Formula, Symmetry, Theory, Volume [Å³/atom], experimental value
GaAl3N4, "P3m1, No. 156", DFT (PBE), 10.9, -
NbC, "P63/mmc, No. 194", DFT (r2SCAN), 11.9, NbC (Fm-3m): volume 11.16 Å³/atom (diffraction)
La3Os4Ge16, "I4/mmm, No. 139", DFT (r2SCAN), 20.2, -
Ca5OSe4, "I4/mmm, No. 139", PET-OMat-S+D3(BJ) (machine-learned potential), 23.3, -
γ-TiAl, -, DFT-LDA, 15.2, -
zinc blende MgS, -, BLYP, 23.7, MgS (Fm-3m): volume 17.61 Å³/atom (diffraction)
PrThB4C4, "P4/m, No. 83", DFT (r2SCAN), 11.2, -
EuBO3, "R3m, No. 160", r²SCAN+rVV10, 11.2, EuBO3 (P-1): volume 11.64 Å³/atom (diffraction)